BiNiO<sub>6</sub>Sr<sub>2</sub> [I4/m, #87] by r2SCAN+U shifted to the HSE06 gap -> calculated absorption threshold measured from the band-gap energy 0.92 eV, threshold energy for direct absorption of 10 per micrometer 1.87 eV, direct-transition absorption coefficient α(589 nm) 24 per μm, ideal solar conversion efficiency of a 0.5 micron thick PV cell without phonon-assisted absorption 10.2 %
HgPb<sub>4</sub>Te<sub>5</sub> [I4/mmm, #139], (001) in-plane biaxial strain of -1% by DFT-r2SCAN (remark: doubtful: the average over energy may be far from the value at the Fermi level itself, and can even change the other way) -> density of states within about 0.2 eV of the Fermi energy 0.173 states/eV per atom
yttrium oxyselenide (Y<sub>2</sub>O<sub>2</sub>Se) [P-3m1, #164] by r2SCAN shifted to the HSE06 gap -> threshold energy for direct absorption of 1 per micrometer 4.05 eV, calculated absorption threshold measured from the band-gap energy 0.87 eV, threshold energy for direct absorption of 10 per micrometer 4.80 eV, direct-transition absorption coefficient α(589 nm) 0.00 per μm, ideal solar conversion efficiency of a 0.5 micron thick PV cell without phonon-assisted absorption 0.2 %
CaCuSb [P6<sub>3</sub>/mmc, #194] by DFT-r2SCAN -> bulk/shear modulus ratio 1.49, P-wave velocity V<sub>P</sub> 4.54 km s⁻¹, transverse acoustic velocity 2.70 km s⁻¹, average elastic wave velocity v<sub>m</sub> 2.99 km s⁻¹, T<sub>Debye</sub> 311 K, minimum phonon thermal conductivity 0.68 W/m-K
CaCuIn<sub>2</sub> [Cmcm, #63], at a pressure of 0.5 GPa by DFT-PBEsol -> V/N 21 Å³/atom; vs observed: CaCuIn2 (Cmcm) at ambient pressure: volume = 22.09 Å³/atom (diffraction)
GeInTe [R-3m, #166] by HSE06 with spin-orbit coupling -> HSE06 energy gap without minus with spin-orbit interaction 0.00 eV, HSE06 band gap without SOC 0.00 eV
CaMgNi4 [F-43m] by r2SCAN + SOC -> μ<sub>orb</sub> of Ni (spins ∥ a) 0.032 μ_B
gold tribromide (AuBr<sub>3</sub>) [P2<sub>1</sub>/c, #14] by r2SCAN+rVV10 -> formation enthalpy -0.2 eV atom⁻¹
IrRhTi<sub>6</sub> [Cmmm, #65] by DFT-r2SCAN -> calculated band-gap energy (incl. SOC) 0.00 eV
InGeO3 [P-31m] by DFT-r2SCAN -> V/N 15 Å³/atom
amorphous La2O3, interstitial O, mean over sites by DFT-HSE06 (remark: this method failed its lab check; a learned potential made the glass) -> Hubbard correlation energy U_eff of the center with charge 0 1.12 eV, Hubbard correlation energy U_eff of the center with charge -1 -0.90 eV
L12 Al<sub>3</sub>Mg by DFT-r2SCAN -> compression modulus 75 GPa
HoRb<sub>3</sub>Sb<sub>2</sub>Te<sub>6</sub> [C2/m, #12] by r2SCAN+rVV10 -> formation enthalpy -0.9 eV atom⁻¹
Be2GeSiP4 [I-4] by strained cells' stresses (r2SCAN) -> longitudinal elastic stiffness given to AMSET 191 GPa
Sc3Ru2Cd [P4/mmm] by DFT-r2SCAN -> lowest zone-center optical phonon frequency (negative if imaginary) 80.21 cm-1
As<sub>3</sub>In<sub>3</sub>La<sub>10</sub> [P-62m, #189] by DFT-r2SCAN -> formation enthalpy -0.9 eV atom⁻¹
antimony tritelluride (Sb<sub>2</sub>Te<sub>3</sub>) [P-3m1, #164] by r2SCAN+rVV10 shifted to the HSE06 gap -> calculated absorption threshold measured from the band-gap energy 0.18 eV, threshold energy for direct absorption of 10 per micrometer 1.05 eV, direct-transition absorption coefficient α(589 nm) 91 per μm, ideal solar conversion efficiency of a 0.5 micron thick PV cell without phonon-assisted absorption 16.0 %
O<sub>4</sub>SnZr [P2/c, #13] by r2SCAN+rVV10 -> D<sub>calc</sub> 6.26 g/cm3, energy above the convex hull of competing phases 43 meV atom⁻¹, cohesive energy 6.31 eV atom⁻¹
(1 1 0) CoCs<sub>3</sub>H<sub>6</sub> surface [Fm-3m, #225], thickness t = 12.4 Å by DFT-HSE06 -> calculated E<sub>g</sub> (direct) 2.762 eV
melt-quenched amorphous SiN<sub>1.333</sub>, point defect Be<sub>Si</sub> by DFT-HSE06 (remark: this method failed its lab check in oxides; a learned potential made the glass) -> standard deviation of the thermodynamic transition level ε(0/-1) with respect to the VBM, over sites 0.89 eV, standard deviation of the thermodynamic transition level ε(-1/-2) with respect to the VBM, over sites 0.36 eV, standard deviation of the thermodynamic transition level ε(0/-2) with respect to the VBM, over sites 0.60 eV
Na4Ba2SrAs4 [Immm] by r2SCAN+rVV10 -> modulus of the barium nuclear quadrupole coupling e²Qq/h 18.8 MHz, highest nuclear quadrupole resonance frequency of barium 10.7 MHz, electric field gradient V<sub>zz</sub> at Sr -8.22 ×10²¹ V/m², asymmetry parameter of the electric field gradient at Sr 0.60, modulus of the strontium nuclear quadrupole coupling e²Qq/h 60.6 MHz, highest nuclear quadrupole resonance frequency of strontium 9.81 MHz
F<sub>6</sub>PdSn [P-31c, #163] by DFT-r2SCAN -> electric field gradient V<sub>zz</sub> at Sn -1.44 ×10²¹ V/m², asymmetry parameter of the electric field gradient at Sn 0.00, electric field gradient V<sub>zz</sub> at F 14.0 ×10²¹ V/m², asymmetry parameter of the electric field gradient at F 0.30
Ca<sub>4</sub>Ga<sub>3</sub>Zn [Pmm2, #25] by DFT-r2SCAN -> electric field gradient V<sub>zz</sub> at Zn 7.45 ×10²¹ V/m², asymmetry parameter of the electric field gradient at Zn 0.76, modulus of the zinc nuclear quadrupole coupling e²Qq/h 22.0 MHz, highest nuclear quadrupole resonance frequency of zinc 6.05 MHz
CrWY$_2$Si$_2$C [Cm] by DFT-r2SCAN -> bare plasma frequency ω<sub>pl</sub> 2.38 eV, root mean square (RMS) electron velocity on the Fermi surface 3.73 ×10⁵ m/s, product of electrical resistivity ρ and carrier mean free path λ 33.4 ×10⁻¹⁶ Ω m², lowest free-carrier plasma energy 1.92 eV, maximum plasma frequency 2.87 eV, product of resistivity and electron mean free path along the most favourable axis 22.7 ×10⁻¹⁶ Ω m²
AuNTaV<sub>2</sub> [P4/mmm, #123] by DFT-r2SCAN -> perceptual lightness L* 77, a* 0.00, CIELAB b* -1, CIELAB chroma 1
Sn<sub>0.128</sub>Mo<sub>0.872</sub>S<sub>2</sub> [R3m, #160], substitutionally disordered alloy by DFT-HSE06 -> calculated E<sub>g</sub> 0.2 eV
aragonite-type praseodymium orthoborate, at a temperature of 300 K by DFT-r2SCAN -> lattice thermal conductivity κ<sub>L</sub> of an individual 100 nm crystallite along the a axis 2.9 W/m-K, phonon thermal conductivity in the b direction inside one 100 nm grain 3.4 W/m-K, single-grain lattice thermal conductivity κ<sub>l</sub> (c axis, 100 nm grain) 3.3 W/m-K
F<sub>6</sub>K<sub>2</sub>O<sub>4</sub>SSb<sub>2</sub> [P2<sub>1</sub>/c, #14] by DFT-r2SCAN -> distance to the convex hull 0.0 meV atom⁻¹, cohesive energy 4.07 eV atom⁻¹, D<sub>calc</sub> 3.62 g/cm3, SOC-corrected formation energy -2.301 eV atom⁻¹; vs observed: density = 3.56 g/cm³ (monoclinic, measured density)
InNb<sub>3</sub>Zn<sub>2</sub> [P4/mmm, #123], using the Hf<sub>3</sub>Zn<sub>2</sub>In cell parameters by MACE-MPA-0 (machine-learned potential) (remark: without LO-TO splitting) -> ω<sub>max</sub>(Γ) 190 cm-1
PtZr [Cmcm, #63] by DFT-r2SCAN -> electric field gradient V<sub>zz</sub> at Zr -1.13 ×10²¹ V/m², asymmetry parameter of the electric field gradient at Zr 0.96, modulus of the zirconium nuclear quadrupole coupling e²Qq/h 4.79 MHz, highest nuclear quadrupole resonance frequency of zirconium 1.27 MHz
iron(II) pyroborate (Fe<sub>2</sub>B<sub>2</sub>O<sub>5</sub>) [P-1, #2] by r2SCAN0 -> calculated E<sub>g</sub> 4.6 eV; vs observed: band gap = 3.6 eV (absorption edge from diffuse reflectance)
AlAu<sub>6</sub>Zn<sub>5</sub> [C2/m, #12] by DFT-r2SCAN -> density of states at the Fermi level with spin-orbit coupling 0.22 per eV per atom